First electron affinity
- germanium (Ge): 1.23 eV
- uranium (U): 0.31 eV
- silicon (Si): 1.39 eV
- europium (Eu): 0.12 eV
- gold (Au): 2.31 eV
- carbon (C): 1.26 eV
- indium (In): 0.38 eV
- beryllium (Be): no stable anion
- terbium (Tb): 0.13 eV
- arsenic (As): 0.80 eV